Measured properties

Researchers measured Rb4CdCl6 (R-3c, hexagonal axes, 66 atoms per cell, diffraction) and found that its volume of the unit cell is 2087 Å³, or 31.61 Å³ per atom.